* Th6Mg23 (Fm-3m): r²SCAN n(Th 6d) per atom summed over filled states 3.8, occupied Th 6d band center relative to the Fermi level -1.29 eV, n(Th 5f) per atom summed over filled states 0.3, occupied Th 5f band center relative to the Fermi level -0.80 eV
* YScV$_2$O$_8$ (I-4m2): r²SCAN (remark: signs depend on the cell's orientation) purely electronic Pockels coefficient r13 0.47 pm/V, purely electronic Pockels coefficient r51 0.39 pm/V
* Ag$_3$Cd$_4$ (Immm): r²SCAN interband part of Im ε(ω) at a photon energy of 0.5 eV 10, interband part of Im ε(ω) at a photon energy of 0.75 eV 3.7, interband part of Im ε(ω) at a photon energy of 1 eV 3.0, interband part of Im ε(ω) at a photon energy of 1.25 eV 8.8, interband part of Im ε(ω) at a photon energy of 1.5 eV 16, interband part of Im ε(ω) at a photon energy of 2 eV 15
* NbV$_2$S$_6$ (C2/m): r²SCAN+rVV10 plasma energy ħω_p 1.90 eV, root mean square (RMS) electron velocity on the Fermi surface 2.48 ×10⁵ m/s, ρλ 40.3 ×10⁻¹⁶ Ω m², lowest Drude plasma frequency 0.84 eV, maximum plasma frequency 2.61 eV, ρ × λ (best axis) 24.5 ×10⁻¹⁶ Ω m²
* C$_{10}$H$_{18}$Cl$_3$N$_2$O$_5$Tb (P-1): r²SCAN+rVV10 energy separation between the two highest valence bands 0.00 eV
* Tl$_2$Cr$_2$TeS$_6$ (C2/m): r²SCAN magnetic moment per atom 0.55 μB/atom
* tausonite (SrTiO$_3$): MPB, on r²SCAN with the gap of HSE06 minimum wavelength for anomalous GVD in a waveguide 699 nm
* C$_{14}$H$_{14}$N$_4$Se$_6$ (P-1): rVV10 near-Fermi-level density of states (DOS, window half-width ≈ 0.4 eV) 0.145 states/eV per atom
* C$_{14}$H$_8$N$_2$ (P2$_1$/c): HSE calculated minimum direct band gap 3.44 eV, calculated electronic band gap E$_g$ with SOC included 3.36 eV
* Li2In2SiS6 (Cc), on the r2SCAN structure: G₀W₀@PBE calculated minimum direct band gap 3.62 eV [measured: band gap = 3.61 eV (powder)]
* scheelite-type ZrGeO$_4$, silver substitutional on germanium, 1 in 4: HSE a-axis length 4.928 Å, unit-cell edge length c 10.51 Å, mean distance between the dopant and its 4 nearest neighbours 1.996 Å, relative change in volume per atom 2.271 %
* TiP-type ZrAs, (0001) slab, terminated by half a plane of As over Zr: r²SCAN outward relaxation of surface As atoms relative to the slab center -0.06 Å
* Na$_2$Cu$_4$S$_3$ (C2/m), conduction electrons: HSE06 with spin–orbit coupling S at carrier concentration 1e+18 cm⁻³ and T = 900 K -291 uV/K, S at carrier concentration 1e+19 cm⁻³ and T = 900 K -368 uV/K, S at carrier concentration 1e+20 cm⁻³ and T = 900 K -196 uV/K, S at carrier concentration 1e+21 cm⁻³ and T = 900 K -75 uV/K
* Ba2CaPd3O6 (Fmmm), (111) surface, ending in O over CaPdO, from the bulk band edges: HSE surface electron affinity χ 2.30 eV
* Pa$_2$Pu$_3$ZrN$_6$ (C2/m): r²SCAN mean net atomic charge of Pa from Bader analysis 2.19 e, mean net atomic charge of Pu from Bader analysis 1.41 e, mean net atomic charge of Zr from Bader analysis 2.06 e, mean net atomic charge of N from Bader analysis -1.78 e
* wurtzite GaN (P63mc), interstitial Ga, in the growth that favours it most: r²SCAN with HSE06 band edges (remark: further charges may be stable) formation energy ΔE$_f$ with the Fermi level at the center of the bandgap 6.04 eV
* lithium niobate-type LiNbO$_3$(11−20) covered by Hf(0001): r²SCAN+rVV10 (remark: the interface didn't stay intact) interfacial distance 1.15 Å
* LaAu2 (P6/mmm): r²SCAN maximum ρλ over the transport axes 16.5 ×10⁻¹⁶ Ω m²
* InZr4Te8 (R-3m): r²SCAN+rVV10 C11 76.3 GPa, C12 15.2 GPa, C13 7.9 GPa, C33 26.6 GPa, C44 16.6 GPa, C14 -6.7 GPa
* MgPdPt (Pm): r²SCAN average QTAIM atomic volume of Mg 5.2 Å^3, average QTAIM atomic volume of Pd 19.4 Å^3, average QTAIM atomic volume of Pt 21.2 Å^3
* CsUBr6 (R-3m): r²SCAN+U energy above hull (E$_{hull}$) 25 meV per atom, density 4.13 g/cm³
* Li$_3$B$_7$O$_{12}$ (P-1): r²SCAN frequency ω of the strongest infrared-active mode 908 cm^-1, IR intensity of the most intense mode 1903 km/mol, total IR intensity 18553 km/mol, highest polar LO phonon frequency 1538 cm^-1
* Sr$_3$SnTe$_4$ (Pmm2): GGA-PBEsol directionally averaged hole effective mass (harmonic mean) 0.305 m₀
* NbPdGa (I4mm): GGA-PBEsol bulk modulus 187 GPa
* K$_2$Hg$_2$(SO$_3$)Cl$_4$ (P2$_1$/m): r²SCAN with spin–orbit coupling SOC-induced valence-band spin splitting 0.00 meV, valence-band linear Rashba/Dresselhaus spin-splitting coefficient 0.00 eV Å, SOC-induced conduction-band spin splitting 0.00 meV, spin-splitting strength α in the conduction band 0.00 eV Å
* W5Al2C3 (R-3m), at 10 GPa: GGA-PBEsol near-Fermi-level density of states (DOS, window half-width ≈ 0.2 eV) 0.602 states/eV per atom
* BiPoCl (P3m1): r²SCAN+rVV10 m$_e$* (∥ ab) 0.11 m₀, electron effective mass m$_e$* along the c direction 0.36 m₀
* SrPd$_2$Ga$_3$ (Cmcm): r²SCAN average volume per atom 19.2 Å^3/atom
* CrNi$_{15}$Sn$_4$ (P4/mmm): r²SCAN with spin–orbit coupling spin magnetization μ₀M 0.08 T
* BaCa (Fd-3m): r²SCAN (remark: doubtful) average distance an electron travels between collisions at 300 K 10.92 nm
* C20H26N4O6 (P-1): r²SCAN+rVV10 hole eff. mass (a direction) 1.6 m₀
* costibite CoSbS, conduction electrons: HSE06 with spin–orbit coupling S at carrier concentration 1e+18 cm⁻³ and T = 300 K -506 uV/K, S at carrier concentration 1e+19 cm⁻³ and T = 300 K -312 uV/K, S at carrier concentration 1e+20 cm⁻³ and T = 300 K -150 uV/K, S at carrier concentration 1e+21 cm⁻³ and T = 300 K -72 uV/K